| formula | space group | case | method | result | observed |
|---|---|---|---|---|---|
| spinel magnesium orthogermanate | - | - | r2SCAN meta-GGA | highest Γ-point phonon frequency of the simulation cell 771.4 cm-1 | - |
| Li2SnGeSe4 | No. 8 | - | r2SCAN meta-GGA | highest Γ-point phonon frequency of the simulation cell 340.9 cm-1 | - |
| copper(I) chromite | No. 63 | uniaxial strain ∥ [100]: -1.5% | r2SCAN meta-GGA | highest Γ-point phonon frequency of the simulation cell 743.6 cm-1; maximum spin magnetic moment on a single atom 2.545 μB; strain energy 1.721 meV/atom; uniaxial stress σ (positive in tension) -3.413 GPa | CuCrO2 (R-3m): ordered moment = 2.8 μB (for Cr, give or take 0.2, the largest moment of an elliptical helix, at 5 K, by neutron diffraction, on a single crystal) |
| Ta4As5P3 | No. 1 | - | r2SCAN meta-GGA | highest Γ-point phonon frequency of the simulation cell 373.2 cm-1; enthalpy of mixing ΔH_mix from the C2/m end members TaP2 and TaAs2 14.07 meV/atom | - |
| rock salt germanium monotelluride | - | - | DFT-LDA | highest Γ-point phonon frequency of the simulation cell 95.78 cm-1 | - |
| Li2FeCoO4 | No. 44 | - | PET-OMat-S (machine-learned potential) | highest Γ-point phonon frequency of the simulation cell 668.0 cm-1; enthalpy of mixing ΔH_mix from the P63/mmc end members LiCoO2 and LiFeO2 15.13 meV/atom | - |
| Sc3Al3PNO6 | No. 8 | - | r2SCAN meta-GGA | highest Γ-point phonon frequency of the simulation cell 718.0 cm-1 | - |
| MnZnS2 | No. 115 | - | rVV10 | highest Γ-point phonon frequency of the simulation cell 291.4 cm-1; maximum spin magnetic moment on a single atom 3.949 μB; directional harmonic mean hole mass ⟨1/mh*⟩⁻¹ 1.753 m_e; arithmetic mean of the Voigt and Reuss shear moduli 17.52 GPa; Young's modulus E in the Hill approximation 44.02 GPa; Poisson's ratio (Hill) 0.256 | - |